hexagonal CsBaBi (P63/mmc, no. 194) by r2SCAN+rVV10 -> theoretical smallest direct band-gap energy E_g,dir 0.89 eV
tetragonal Pb2Th5O12 (I4/mmm, no. 139) by r2SCAN, of the electrons alone, at long wavelengths -> birefringence 0.026, index of refraction (n) 2.215
Na2SnGeF6 (R3m) by r2SCAN, static, by perturbation theory -> static powder SHG coefficient 1.21 pm/V, directional maximum of static d_SHG for like polarizations 2.32 pm/V
tetragonal TiWAl6 (P4/mmm, no. 123) by r2SCAN meta-GGA -> minimum optical phonon frequency ω_min at the Γ point (imaginary modes negative) 137.0 cm^-1
hexagonal niobium diselenide (NbSe2) (P63/mmc, no. 194), 2D sheet, number of layers: 4 by DFT-LDA -> energy of cleavage 0.4 J/m2
cubic Li2AuIn (F-43m, no. 216) by r2SCAN meta-GGA -> smallest principal value of ħω_p 7.57 eV, solar-weighted absorptance of a planar surface 17 %, −ε′/ε″ (633 nm) 4.45, reflectance at 633 nm 90 %, visible light transmission (VLT) at 10 nm film thickness 61 %, polarised reflectance contrast ΔR at 633 nm 0 points
cubic CsFeO2 (Fd-3m, no. 227) by r2SCAN+U -> volume per atom 19 A^3/atom
CsCl-type LiAg (Pm-3m) by r2SCAN meta-GGA -> ρ(300 K) 8 micro-ohm cm
L12 Ni3Ge (Pm-3m), at 8 GPa by DFT (PBEsol) -> minimum optical phonon frequency ω_min at the Γ point (imaginary modes negative) 185.6 cm^-1
hexagonal Sc2ZrSb2Te (P63/mmc, no. 194) by r2SCAN meta-GGA -> formation energy from the elements -1.1 eV atom⁻¹
orthorhombic Ca7GeN6 (Pbcn, no. 60) by r2SCAN meta-GGA -> volume per atom 16 A^3/atom; vs experiment: volume = 15.71 Å³/atom (200 K, diffraction)
NBrCl2 (Pmm2) by r2SCAN+D4 -> bromine-79 nuclear quadrupole resonance (NQR) frequency 474.96 MHz
defect chalcopyrite CdGa2S4 (I-4) by DFT (PBEsol) -> minimum optical phonon frequency ω_min at the Γ point (imaginary modes negative) 81.34 cm^-1, lattice thermal conductivity (κ_xx + κ_yy + κ_zz)/3 at 300 K 7.251 W m⁻¹ K⁻¹, lattice thermal conductivity perpendicular to the c axis at 300 K 6.871 W m⁻¹ K⁻¹, κ_ph ∥ c at 300 K 8.010 W m⁻¹ K⁻¹, average κ_L at 300 K (isotopically pure) 7.434 W m⁻¹ K⁻¹
tetragonal GdZr4C4N (P4/nmm, no. 129) by r2SCAN meta-GGA -> modulus of rigidity (G) 154 GPa, elastic modulus (E) 371 GPa
tetragonal lithium zinc arsenide (LiZnAs) (P4/nmm, no. 129) by r2SCAN meta-GGA -> high-frequency relative permittivity 10.20, wavenumber of the lowest optical phonon at the Γ point 82 cm^-1, highest Γ-point phonon frequency including LO–TO splitting 360 cm^-1, ω_min of the polar optical modes 127 cm^-1, static birefringence 1.88
trigonal Ag6O (P-3m1, no. 164) by r2SCAN+rVV10 -> solar-weighted absorptance of a planar surface 23 %, −ε′/ε″ (633 nm) 2.03, reflectance at 633 nm 80 %, polarised reflectance contrast ΔR at 633 nm 4 points